Computed values

| compound | symmetry | case | theory | remark | result | experimental value |
|---|---|---|---|---|---|---|
| ScHfCu2 | I4/mmm | - | r2SCAN meta-GGA | - | formation energy -0.17 eV/atom | - |
| Ba2LaPuO6 | P21/c | - | r²SCAN+U | - | field gradient Vzz (Ba) -8.32 ×10²¹ V/m²; field gradient's asymmetry (Ba) 0.07; quadrupole coupling size (Ba) 47.5 MHz; highest NQR line (Ba) 23.8 MHz; field gradient Vzz (La) 3.26 ×10²¹ V/m²; field gradient's asymmetry (La) 0.80 | - |
| SrAuScSe<sub>3</sub> | P2<sub>1</sub>/m, monoclinic | - | HSE06 hybrid DFT | - | computed least direct gap 0.52 eV; computed band gap with spin-orbit coupling 0.48 eV; computed least direct gap with spin-orbit coupling 0.48 eV | - |
| CaTiPt2 | P4/mmm | - | r2SCAN meta-GGA | - | permittivity at 633 nm (ε1) -0.06; permittivity at 633 nm (ε2) 18 | - |
| HgPbSSe | P2/m, monoclinic | - | MACE-MPA-0 (machine-learned potential) | - | highest zone-centre vibration of the computed cell 334.8 cm⁻¹ | - |
| Al<sub>2</sub>B<sub>3</sub>N<sub>5</sub> | I-4m2, tetragonal | P = 10 GPa | SCAN | - | volume 7.3 Å³/atom | - |
| MgCu<sub>5</sub>Ga<sub>7</sub> | Imm2, orthorhombic | - | r2SCAN meta-GGA | - | elastic constant (C44) 43.2 GPa; elastic constant (C55) 44.1 GPa; elastic constant (C66) 41.0 GPa | - |
| TlCuHfTe<sub>3</sub> | Pnma, orthorhombic | - | AMSET without the carriers' screening of phonons (r²SCAN's bands fitted to HSE06's, with spin-orbit coupling) | - | share of polar phonons in the pure crystal's scattering of electrons at 600 K 97 %; ratio of the best axis's peak power factor with electrons at 600 K by AMSET to the worst axis's at that doping 13.4; peak power factor with electrons at 600 K by AMSET along the best axis 64.1 μW/(cm K²); conductivity with 10¹⁹ electrons per cm³ at 600 K by AMSET 26 S/cm; mobility with 10¹⁹ electrons per cm³ at 600 K by AMSET 16 cm²/(V s) | - |
| Hf5TaN6 | C2/m | - | r2SCAN meta-GGA | - | density 14.03 g/cm³; energy above competing phases 88 meV/atom; cohesive energy 7.45 eV/atom; states at Fermi level 0.31 per eV per atom | - |
| RbNp<sub>2</sub>SbS<sub>8</sub> | Cm, monoclinic | - | r²SCAN+rVV10 | - | magnetic moment 0.50 μB/atom | - |
| Sb<sub>4</sub>Se<sub>3</sub> | R-3m, rhombohedral | valence-band holes | r²SCAN+SOC | The undoped crystal's own electrons and holes change the coefficient by 10 μV/K or more up to 10¹⁹ per cm³ at 300 K, up to 10²⁰ at 600 K and up to 10²⁰ at 900 K, and the second set's often at heavier doping and lower temperature too. Those values, of which some even have their sign reversed, hang on the gap, and on giving electrons and holes the same relaxation time. r2SCAN usually makes a gap too narrow. HSE06 gives these bands a gap of 0.04 eV | Seebeck coefficient at 600 K (doping 1e+18 per cm³) 24 μV/K; Seebeck coefficient at 600 K (doping 1e+19 per cm³) 59 μV/K; Seebeck coefficient at 600 K (doping 1e+20 per cm³) 122 μV/K; Seebeck coefficient at 600 K (doping 1e+21 per cm³) 32 μV/K | - |
| cubic Rb<sub>2</sub>KHoF<sub>6</sub> | - | - | r2SCAN meta-GGA | - | hydrostatic bulk modulus 35.8 GPa | - |
| MnRh<sub>2</sub>Ir | I4/mmm, tetragonal | - | r2SCAN meta-GGA | - | interband ε2 (0.5 eV) 123; interband ε2 (0.75 eV) 92; interband ε2 (1 eV) 63; interband ε2 (1.25 eV) 54; interband ε2 (1.5 eV) 48; interband ε2 (2 eV) 43 | - |
| Fe3CoSn8 | P422 | - | vdW-DF-C09 | not the ground state | magnetic moment 0.48 μB/atom | - |
| MgAgGa<sub>2</sub> | P4/mmm, tetragonal | - | r2SCAN meta-GGA | - | interband ε2 (0.5 eV) 43; interband ε2 (0.75 eV) 28; interband ε2 (1 eV) 16; interband ε2 (1.25 eV) 14; interband ε2 (1.5 eV) 23; interband ε2 (2 eV) 22 | - |
| calcium magnesium nitride (CaMg<sub>2</sub>N<sub>2</sub>) | P-3m1, trigonal | oxygen atom occupying a nitrogen lattice site, growth conditions giving the lowest defect formation energy | r²SCAN with HSE06 band edges | - | formation energy with Fermi level at valence band top (charge 0) 2.03 eV; formation energy with Fermi level at valence band top (charge -1) 5.84 eV | - |
| P63/mmc Zr(10-10) on P4/mmm MnIr(101) | - | - | r²SCAN+rVV10 | - | work of separation 4.54 J/m²; shortest distance across 2.52 Å; contact potential -1.17 eV | - |
| CaPt<sub>3</sub>Ge | P4mm, tetragonal | - | r2SCAN meta-GGA | - | interband ε2 (3 eV) 12; interband ε2 (5 eV) 4.7 | - |
| CrP<sub>2</sub>Se<sub>6</sub> | R3, rhombohedral | - | DFT-LDA | - | density of states within about 0.2 eV of the Fermi level 0.521 states/eV per atom; largest spin moment on one atom 2.670 μB | - |
| KFe<sub>3</sub>(CO<sub>3</sub>)<sub>4</sub> | C2, monoclinic | - | HSE06 hybrid DFT | - | computed least direct gap 1.06 eV | - |
| MoTe2 | P-6m2 | - | LDA (VWN) | - | computed smallest direct gap 1.016 eV | MoTe2 (P63/mmc): smallest direct gap = 1.06 eV (roughly, as the A exciton's energy, at an unstated temperature, by spectroscopic ellipsometry, on exfoliated multilayer flakes) |
| BaAuSi | P-6m2, hexagonal | - | r2SCAN meta-GGA | - | volume 27.2 Å³/atom | - |
| hexagonal antiperovskite Ba<sub>3</sub>BiN | - | - | r²SCAN+rVV10 | - | lattice thermal conductivity in its best direction at 300 K by the Boltzmann equation in r2SCAN 2.79 W/(m K) | - |
| AgAuF<sub>3</sub> | P2<sub>1</sub>/c, monoclinic | - | r2SCAN meta-GGA | - | electrons per atom (filled shells, Ag 4d) 9.9; band centre from the valence band top (filled shells, Ag 4d) -0.70 eV; electrons per atom (filled shells, Au 5d) 9.1; band centre from the valence band top (filled shells, Au 5d) -3.50 eV; electrons per atom (filled shells, F 2p) 5.6; band centre from the valence band top (filled shells, F 2p) -3.92 eV | - |